Calculated properties

Task: estimate the PET-OMAD-S (machine-learned potential) result for ZrGaMg2 in I4/mmm.
Answer: volume per atom 20.1 Å³ per atom

Task: estimate the r²SCAN+rVV10 with HSE06 band edges result for a chlorine dopant on a bromine site in Nb3SBr7 in P3m1 (Wyckoff 3d, x = 0.83, y = 0.17, z = 0.73, most favourable chemical potentials for this defect).
Answer: formation energy E_f of the defect with charge 0 for a Fermi level at the top of the valence band 0.06 eV

Q: What does r²SCAN+rVV10 with HSE06 band edges give for H vacancy in C14H14Cl2N4Zn in P21 (site 2a at 0.35 0.9 0.86, in equilibrium with the phases into which the crystal would decompose) (remark: further charges may be stable)?
A: The formation energy E_f of the defect with charge +1 for a Fermi level at the top of the valence band is 0.27 eV, the formation energy E_f of the defect with charge 0 for a Fermi level at the top of the valence band is 2.70 eV and the formation energy E_f of the defect with charge -1 for a Fermi level at the top of the valence band is 5.86 eV.

Task: estimate the PBEsol+U result for SnZn2Se4 in P-42m.
Answer: reciprocal of the direction-averaged inverse hole effective mass 0.185 m₀

Q: What does r²SCAN+rVV10 give for PtP2S6 in R3 (T = 600 K)?
A: The cubic-to-harmonic force ratio in percent at classical thermal displacements is 21, the percentage contribution of four-phonon processes to the scattering of heat-carrying phonons is 9 and the percentage of κ_lat carried by phonon coherences is 2.

Q: What does DFT-r2SCAN give for MnCu2TlS4 in I-42m?
A: The total DOS at the Fermi energy calculated with SOC is 0.37 per eV per atom.

Task: estimate the DFT-r2SCAN result for Ni3Mn2P in R-3m.
Answer: average Bader volume per Mn atom 11.1 Å3, average Bader volume per Ni atom 11.5 Å3 and average Bader volume per P atom 13.9 Å3

Task: estimate the DFT-r2SCAN result for Sn4GaIn5 in P4/mmm.
Answer: R(450 nm) 88 %, R(550 nm) 82 %, R(633 nm) 88 % and R(650 nm) 89 %

Task: estimate the r²SCAN+rVV10 result for CaLiRb2Br5 in Cmc21.
Answer: effective mass of electrons along the crystallographic a axis 0.44 m₀, me* along c 1.0 m₀ and b-axis electron effective mass 5.7 m₀

Task: estimate the DFT-r2SCAN result for Sc6IrSe2 in P-62m.
Answer: product of resistivity and electron mean free path along the least favourable axis 39.3 ×10⁻¹⁶ Ω m²

Q: What does DFT-r2SCAN give for Sc6Zn5In in Immm?
A: The ε2 at 0.5 eV excluding the intraband (Drude) term is 19, the ε2 at 0.75 eV excluding the intraband (Drude) term is 5.5, the ε2 at 1 eV excluding the intraband (Drude) term is 7.9, the ε2 at 1.25 eV excluding the intraband (Drude) term is 20, the ε2 at 1.5 eV excluding the intraband (Drude) term is 25 and the ε2 at 2 eV excluding the intraband (Drude) term is 19.

Q: What does anisotropic Eliashberg theory in PBEsol give for PdLi2H3 in Immm?
A: The Tc obtained by solving the anisotropic Eliashberg equations is 14.4 K.

Q: What does DFT-r2SCAN give for a ZnCo8(1 0 0) slab in I4/mmm?
A: The surface energy per unit area is 2.44 J/m2.

Task: estimate the DFT-r2SCAN result for a GaRhHf(10-10) slab in P-62m (GaRhHf-terminated, with Ga beneath).
Answer: work function φ 4.44 eV

Task: estimate the DFT-PBEsol result for Li3As in Pm-3n.
Answer: lowest zone-center optical phonon frequency (negative if imaginary) 127.7 1/cm and birefringence n∥ − n⊥ relative to the optic axis 0.000

Q: What does DFT-r2SCAN give for a neutral missing fluorine atom (site 1 of 3) in MoMgF5 in C2/c (supercell size: 28 atoms) (remark: not the ground state; doubtful: the run may have ended in a false, metastable or unconverged electronic or spin state)?
A: The total magnetization of the cell is 11 Bohr magnetons.

Task: estimate the r²SCAN+rVV10 result for Pd2BiTe3 in P-3m1.
Answer: bulk modulus B0 62 GPa

Q: What does DFT-r2SCAN give for Ir2Rh2CoCa2B4 in Fmmm?
A: The magnitude of the Co quadrupole coupling constant is 40.8 MHz, the highest Co NQR frequency is 8.59 MHz, the electric field gradient Vzz at Rh is 6.06 ×10²¹ V/m², the electric field gradient Vzz at B is 1.06 ×10²¹ V/m² and the (Vxx − Vyy)/Vzz at the B site is 0.76.

Q: What does DFT-r2SCAN give for Zn5Ag4Cu in P4/mmm?
A: The shear modulus G is 27.2 GPa, the modulus of elasticity in tension is 75.4 GPa, the Poisson's ratio (μ) is 0.39, the mass per unit volume is 9.17 g/cm³, the hydrostatic bulk modulus is 111 GPa and the universal anisotropy is 14.

Task: estimate the DFT-PBEsol result for ZnPdF6 in R-3.
Answer: lowest zone-center optical phonon frequency (negative if imaginary) 132.2 1/cm, direction-averaged lattice contribution to the thermal conductivity at 300 K 6.056 W/m-K, basal-plane (⊥ c) lattice thermal conductivity at T = 300 K 5.251 W/m-K, lattice contribution to the c-axis thermal conductivity at 300 K 7.666 W/m-K and isotropic average of the lattice thermal conductivity tensor at 300 K in the absence of isotopic disorder 6.090 W/m-K

Task: estimate the PET-MAD-S 1.6+D3(BJ) (machine-learned potential) result for La4Se3OAt4 in Cm.
Answer: lowest zone-center optical phonon frequency (negative if imaginary) -86.06 1/cm

Q: What does strained cells' levels (r²SCAN, without spin-orbit coupling) give for Mg5Te4S in I-4m2?
A: The electron deformation potential is 1.1 eV.

Task: estimate the DFT-r2SCAN result for TeO2 in Fdd2 (+1% biaxial strain in the (001) plane).
Answer: lowest zone-center optical phonon frequency (negative if imaginary) 135.6 1/cm, average electronic part of the relative permittivity 4.400 and directionally averaged long-wavelength refractive index 2.098
In experiments on unstrained TeO2 (alpha, tetragonal paratellurite, P41212), the electronic permittivity is 5.38 (single crystal, along c, 300 K, FT-IR reflectance). In experiments on unstrained TeO2 (phase not stated), the refractive index is 2.279 (linear index).

Q: What does a dielectric-dependent hybrid + SOC give for the β-Al0.75In0.5Ga0.75O3/β-Al1.25In0.25Ga0.5O3 interface (substrate: β-Al1.25In0.25Ga0.5O3(010)) (remark: this method failed a lab check: barrier for holes)?
A: The valence-band edge of β-Al0.75In0.5Ga0.75O3 above that of β-Al1.25In0.25Ga0.5O3 is 0.232 eV.

Q: What does DFT-r2SCAN give for Ga2AlAsO7 in Cm?
A: The reciprocal of the direction-averaged inverse hole effective mass is 4.320 m₀.

Q: What does DFT-r2SCAN give for AuNi2Y2 in P4/mbm?
A: The shear modulus G is 34.8 GPa, the modulus of elasticity in tension is 93.4 GPa, the Poisson's ratio (μ) is 0.34, the mass per unit volume is 8.70 g/cm³, the hydrostatic bulk modulus is 98.0 GPa and the universal anisotropy is 0.12.

Q: What does r²SCAN + SOC give for holes in orthorhombic Ca2Si in Pnma (remark: The undoped crystal's own electrons and holes change the coefficient by 10 μV/K or more up to 10¹⁸ per cm³ at 600 K and up to 10¹⁹ at 900 K, and the second set's often at heavier doping and lower temperature too. Those values, of which some even have their sign reversed, hang on the gap, and on giving electrons and holes the same relaxation time. r2SCAN usually makes a gap too narrow. HSE06 gives these bands a gap of 0.71 eV)?
A: The highest power factor normalised by the relaxation time at 300 K is 5.3 ×10¹⁰ W/(m K² s), the highest power factor normalised by the relaxation time at 600 K is 12 ×10¹⁰ W/(m K² s) and the highest power factor normalised by the relaxation time at 900 K is 18 ×10¹⁰ W/(m K² s).

Task: estimate the MACE-MPA-0 (machine-learned potential) result for Pb3SnS4 in Pmn21.
Answer: E_form -0.51 eV/atom

Q: What does r²SCAN+D3(BJ) give for GaS in R-3m (uniaxial strain ε = -0.5% along [0001]) (remark: without LO-TO splitting)?
A: The top zone-centre optical mode is 370 1/cm.
Experiment gives GaS (3R rhombohedral R-3m) a highest zone-centre phonon of 362 cm⁻¹ (film, Raman).

Q: What does optB86b-vdW give for Ag3PO4 in P-3m1 (uniaxial strain ε = +1% along [11-20])?
A: The calculated band gap is 0.31 eV.

Task: estimate the DFT-HSE06 result for a lanthanum dopant on a barium site in double perovskite YBa2SbO6 in Fm-3m.
Answer: (1−/1+) level relative to the valence band maximum 4.42 eV and (1−/1+) level's depth below the conduction band minimum 1.30 eV

Q: What does DFT-r2SCAN give for ZnCd2CaTe4 in I-4?
A: The lowest zone-center optical phonon frequency (negative if imaginary) is 37.89 1/cm, the direction-averaged lattice contribution to the thermal conductivity at 300 K is 1.858 W/m-K, the basal-plane (⊥ c) lattice thermal conductivity at T = 300 K is 2.007 W/m-K, the lattice contribution to the c-axis thermal conductivity at 300 K is 1.558 W/m-K and the isotropic average of the lattice thermal conductivity tensor at 300 K in the absence of isotopic disorder is 1.875 W/m-K.